DFT results

We ran PBEsol+DMFT on Ta5Nb2 (I4/mmm) and found that its electronic specific heat coefficient is 24.220 mJ/(mol K²). When Zr4Pd3Pt (Pm) is calculated with r2SCAN, the E above hull is 6 meV per atom, the cohesive energy per atom is 5.90 eV atom⁻¹, the electronic density of states at the Fermi level N(E$_{F}$) is 0.71 per eV per atom, the bare Sommerfeld coefficient is 13.44 mJ/(mol K²), the density is 9.59 g/cc and the spin-orbit-corrected formation energy per atom is -0.806 eV atom⁻¹. We ran r2SCAN on MgAuIn intermetallic (P$\bar{6}$2m) and found that its E above hull is 48 meV per atom, its cohesive energy per atom is 2.93 eV atom⁻¹, its electronic density of states at the Fermi level N(E$_{F}$) is 0.30 per eV per atom, its bare Sommerfeld coefficient is 2.10 mJ/(mol K²), its density is 9.20 g/cc and its spin-orbit-corrected formation energy per atom is -0.434 eV atom⁻¹. We ran harmonic phonons in HSE06 (as a correction to r²SCAN's) on MgZn$_{3}$O$_{4}$ (magnesium zinc oxide) (Cm) and found that its HSE06 vibrational entropy S$_{vib}$ at 298 K is 158.4 J/(mol K), its isochoric phonon heat capacity at 298 K (harmonic, HSE06 hybrid functional) is 155.2 J/(mol K), its ω$_{upper}$/ω$_{lower}$ of the lowest phonon gap (HSE06, 1 if none) is 1, its highest Γ-point phonon frequency without LO-TO splitting (HSE06) is 558 1/cm, its largest imaginary phonon frequency (HSE06, given as negative, 0 if none) is 0 1/cm and its lowest HSE06 optical phonon frequency at Γ (negative if imaginary) is 108 1/cm. We ran PBEsol+DMFT on Co$_{2}$NiAg intermetallic (I4/mmm) and found that its electronic specific heat coefficient is 112.80 mJ/(mol K²). In the lab, Mg3(PO4)2 (P21/c) shows a standard entropy of 189.2 J/(mol K) (farringtonite, 298 K). When farringtonite Mg$_{3}$(PO$_{4}$)$_{2}$ is calculated with r2SCAN, the vibrational entropy at 50 K is 6 J/(mol K), the vibrational entropy at 100 K is 36 J/(mol K), the vibrational entropy at 200 K is 114 J/(mol K), the vibrational entropy at 298 K is 187 J/(mol K), the vibrational entropy at 600 K is 360 J/(mol K) and the vibrational entropy at 1000 K is 510 J/(mol K). We ran PBEsol+DMFT on the (0001) surface of VCo3 (P63/mmc) (6.0 Å film) and found that its electronic specific heat coefficient is 31.792 mJ/(mol K²). When cubic Zr$_{2}$C is calculated with r2SCAN, the heat capacity at constant volume (50 K) is 9.3 J/(mol K), the heat capacity at constant volume (100 K) is 29.7 J/(mol K), the heat capacity at constant volume (200 K) is 51.0 J/(mol K), the heat capacity at constant volume (298 K) is 60.9 J/(mol K), the heat capacity at constant volume (600 K) is 70.8 J/(mol K) and the heat capacity at constant volume (1000 K) is 73.2 J/(mol K). Experiment gives Al2TiO5 (Cmcm) a density of 3.68 g/cm³ and a heat capacity of 136.4 J/(mol K) (298 K). When β-Al$_{2}$TiO$_{5}$ (Cmcm) is calculated with r2SCAN, the mass density at room temperature is 3.68 g/cc, the static bulk modulus is 200 GPa, the B(0 K) is 193 GPa, the B(300 K) is 190 GPa, the Cp at room temperature is 136.8 J/(mol K) and the specific heat capacity at room temperature is 0.754 kJ/(kg K). We ran r2SCAN on PdAg intermetallic (Pmmn) and found that its E above hull is 12 meV per atom, its cohesive energy per atom is 3.55 eV atom⁻¹, its electronic density of states at the Fermi level N(E$_{F}$) is 0.36 per eV per atom, its bare Sommerfeld coefficient is 1.68 mJ/(mol K²) and its density is 11.12 g/cc. We ran r2SCAN on Zr2Ni2Cu2InAl (P-4m2) and found that its E above hull is 11 meV per atom, its cohesive energy per atom is 4.76 eV atom⁻¹, its electronic density of states at the Fermi level N(E$_{F}$) is 0.41 per eV per atom, its bare Sommerfeld coefficient is 7.68 mJ/(mol K²) and its density is 7.80 g/cc. We ran r2SCAN on BaLaAu2 (P4/mmm) and found that its E above hull is 33 meV per atom, its cohesive energy per atom is 4.01 eV atom⁻¹, its electronic density of states at the Fermi level N(E$_{F}$) is 0.92 per eV per atom, its bare Sommerfeld coefficient is 8.72 mJ/(mol K²), its density is 9.47 g/cc and its spin-orbit-corrected formation energy per atom is -0.821 eV atom⁻¹. When Ta2Ti2CN (P-3m1) is calculated with PBEsol+DMFT, the electronic specific heat coefficient is 12.744 mJ/(mol K²). When Ba2CuSe2I2 (I4/mmm) is calculated with r²SCAN+rVV10, the E above hull is 4 meV per atom, the cohesive energy per atom is 4.06 eV atom⁻¹, the electronic density of states at the Fermi level N(E$_{F}$) is 0.17 per eV per atom, the bare Sommerfeld coefficient is 2.87 mJ/(mol K²), the density is 5.59 g/cc and the spin-orbit-corrected formation energy per atom is -1.640 eV atom⁻¹. We ran r²SCAN+rVV10 on Co2TiTe3 (P21/m) and found that its E above hull is 71 meV per atom, its cohesive energy per atom is 4.13 eV atom⁻¹, its electronic density of states at the Fermi level N(E$_{F}$) is 0.35 per eV per atom, its bare Sommerfeld coefficient is 5.04 mJ/(mol K²), its density is 6.55 g/cc and its spin-orbit-corrected formation energy per atom is -0.386 eV atom⁻¹. We ran r2SCAN on FeAs$_{4}$ (iron arsenide) (C2/m) and found that its heat capacity at constant volume (50 K) is 21.0 J/(mol K), its heat capacity at constant volume (100 K) is 64.0 J/(mol K), its heat capacity at constant volume (200 K) is 102.5 J/(mol K), its heat capacity at constant volume (298 K) is 114.0 J/(mol K), its heat capacity at constant volume (600 K) is 122.0 J/(mol K) and its heat capacity at constant volume (1000 K) is 123.5 J/(mol K). We ran r2SCAN on Ca$_{3}$Au$_{3}$Sn intermetallic (C2/m) and found that its E above hull is 76 meV per atom, its cohesive energy per atom is 3.59 eV atom⁻¹, its electronic density of states at the Fermi level N(E$_{F}$) is 0.47 per eV per atom, its bare Sommerfeld coefficient is 7.70 mJ/(mol K²), its density is 7.79 g/cc and its spin-orbit-corrected formation energy per atom is -0.771 eV atom⁻¹. When Mg$_{2}$Cr$_{2}$O$_{7}$ (magnesium chromium oxide) (C2/m) is calculated with PBEsol+DMFT, the electronic specific heat coefficient is 72.28 mJ/(mol K²). We ran r²SCAN+rVV10 on Ag$_{5}$MnTe$_{6}$ (silver manganese telluride) (C2/m) and found that its E above hull is 42 meV per atom, its cohesive energy per atom is 2.97 eV atom⁻¹, its electronic density of states at the Fermi level N(E$_{F}$) is 0.49 per eV per atom, its bare Sommerfeld coefficient is 13.8 mJ/(mol K²), its density is 7.75 g/cc and its spin-orbit-corrected formation energy per atom is -0.110 eV atom⁻¹. We ran r2SCAN on Sr$_{2}$AgIn$_{6}$ intermetallic (C2/m) and found that its E above hull is 65 meV per atom, its cohesive energy per atom is 2.70 eV atom⁻¹, its electronic density of states at the Fermi level N(E$_{F}$) is 0.34 per eV per atom, its bare Sommerfeld coefficient is 7.11 mJ/(mol K²) and its density is 6.53 g/cc. When Sr2CuPdO5 (Cmc21) is calculated with r2SCAN, the E above hull is 100 meV per atom, the cohesive energy per atom is 4.57 eV atom⁻¹, the electronic density of states at the Fermi level N(E$_{F}$) is 0.12 per eV per atom, the bare Sommerfeld coefficient is 2.52 mJ/(mol K²) and the density is 6.02 g/cc. When NiCu$_{5}$ intermetallic (C2/m) is calculated with PBEsol+DMFT, the electronic specific heat coefficient is 7.782 mJ/(mol K²). In the lab, PtSi (orthorhombic, Pnma) shows a density of 12.4 g/cm³ (298 K). In the lab, PtSi (Pnma) shows a formation enthalpy of -120 kJ/mol, or -0.62 eV/atom (298.15 K). When PtSi (platinum silicide) (P6$_{3}$/mmc) is calculated with r2SCAN, the E above hull is 97 meV per atom, the cohesive energy per atom is 5.77 eV atom⁻¹, the electronic density of states at the Fermi level N(E$_{F}$) is 0.31 per eV per atom, the bare Sommerfeld coefficient is 1.46 mJ/(mol K²), the density is 11.71 g/cc and the spin-orbit-corrected formation energy per atom is -0.572 eV atom⁻¹. When Zr2Cu5Zn12 (R-3m) is calculated with r2SCAN, the E above hull is 13 meV per atom, the cohesive energy per atom is 2.75 eV atom⁻¹, the electronic density of states at the Fermi level N(E$_{F}$) is 0.36 per eV per atom, the bare Sommerfeld coefficient is 16.1 mJ/(mol K²) and the density is 7.99 g/cc.